Simulation summary

vdW-DF3-opt2 predicts that perovskite potassium cobalt fluoride (Pm-3m, #221) has a spin moment of Co of 2.46 μB. When KCoF3 (Pm-3m) is measured, the ordered moment is 3.33 μB (powder, for Co, neutron diffraction).